Simulation summary

orthorhombic CuLiPa<sub>2</sub>S<sub>5</sub> [Cmc2<sub>1</sub>] by DFT (r2SCAN) -> E<sub>hull</sub> 31 meV per atom, cohesion energy 5.25 eV atom⁻¹, volumetric mass density 6.81 g/cm³, ΔH<sub>f</sub> (incl. SOC) -1.588 eV atom⁻¹
tetragonal HgMgTe<sub>2</sub> [P-4m2] by r2SCAN with spin–orbit coupling (remark: The undoped crystal's own electrons and holes change the coefficient by 10 μV/K or more up to 10¹⁸ per cm³ at 900 K, and the second set's often at heavier doping and lower temperature too. Those values hang on the gap, and on giving electrons and holes the same relaxation time. r2SCAN usually makes a gap too narrow. HSE06 gives these bands a gap of 1.13 eV) -> undoped conductivity σ along lattice vector a divided by scattering time τ at 600 K 0.0013 ×10¹⁸ per Ω m s, undoped conductivity σ along lattice vector a divided by scattering time τ at 900 K 0.034 ×10¹⁸ per Ω m s, intrinsic electrical conductivity in the c direction divided by the relaxation time at 600 K 0.0010 ×10¹⁸ per Ω m s, intrinsic electrical conductivity in the c direction divided by the relaxation time at 900 K 0.027 ×10¹⁸ per Ω m s
triclinic MgNa<sub>3</sub>O<sub>6</sub>Ru<sub>2</sub> [P-1] by DFT (r2SCAN) -> volume 10.4 Å^3/atom
tetragonal BaSbTl<sub>2</sub> [P4mm] by r2SCAN+rVV10 -> occupied Sb 5s band center relative to the Fermi level -8.92 eV, Sb 5p PDOS per atom integrated over occupied states 4.0, occupied Sb 5p band center relative to the Fermi level -2.11 eV
orthorhombic AlGaInSb<sub>3</sub> [Imm2], hole carriers by HSE06 with spin–orbit coupling -> maximum S²σ/τ at 600 K for abs(S) ≥ 100 μV/K 14 ×10¹⁰ W/(m K² s)
MgCdSi2As4 [I-4], P on Si's site, site 2d at 0 0.5 0.75 by r2SCAN with HSE06 band edges (remark: further charges may be stable) -> zero-phonon energy for hole capture at a centre of charge -1 1.34 eV, Franck–Condon shift for hole capture at charge -1 1.00 eV, mean energy of the phonons coupled to hole capture by a centre of charge -1 8 meV, lower bound on the electron–phonon coupling strength (Huang–Rhys S) for hole capture at defect charge -1 117.4, classical hole capture barrier (q = -1) 0.03 eV
cubic Cl<sub>6</sub>Cs<sub>2</sub>GeMn [Fm-3m] by r2SCAN+U+rVV10 -> separation of the two highest valence bands in the VBM spin channel 0.39 eV
trigonal As<sub>2</sub>O<sub>7</sub>Tl<sub>4</sub> [P-3m1] by DFT (r2SCAN) -> principal component of the electric field gradient at the arsenic site 17.2 ×10²¹ V/m², As-site field-gradient asymmetry parameter 0.00, magnitude of C<sub>Q</sub>(As) 129 MHz, As NQR frequency ν<sub>NQR</sub> (highest line) 64.7 MHz
cubic GaLiNiZr [F-43m] by DFT (r2SCAN) -> effective mass of electrons 1.10 m0
orthorhombic FeO<sub>3</sub>Y [Pnma] by r2SCAN+U -> normalized volume derivative of the magnetic moment, (V/M)(dM/dV) 0.12, bulk modulus B 193 GPa
Cd5MnBr12 [C2/m] by r2SCAN+U+rVV10 -> effective mass of electrons 0.31 m0
SrCa2Zn [P4mm] by DFT (r2SCAN) -> product of resistivity and electron mean free path along the least favourable axis 17.9 ×10⁻¹⁶ Ω m²
monoclinic AuBiO<sub>2</sub> [C2/m] by DFT (r2SCAN) -> lowest zone-center optical phonon frequency (negative if imaginary) 51.79 1/cm
cubic perovskite CsF<sub>3</sub>V, neutral cesium vacancy defect (Va<sub>Cs</sub>), 40 atoms per supercell by DFT (r2SCAN) -> average displacement of first-nearest-neighbor atoms away from the defect site 0.009 angstrom, maximum host-atom displacement 0.051 angstrom
orthorhombic GaNdO<sub>3</sub> [Pnma] by DFT (r2SCAN) -> volume 11.6 Å^3/atom; vs experiment: volume 11.44 Å³/atom (diffraction)
monoclinic Ag<sub>3</sub>AuLa<sub>4</sub> [Pm] by DFT (r2SCAN) -> C<sub>46</sub> 0.9 GPa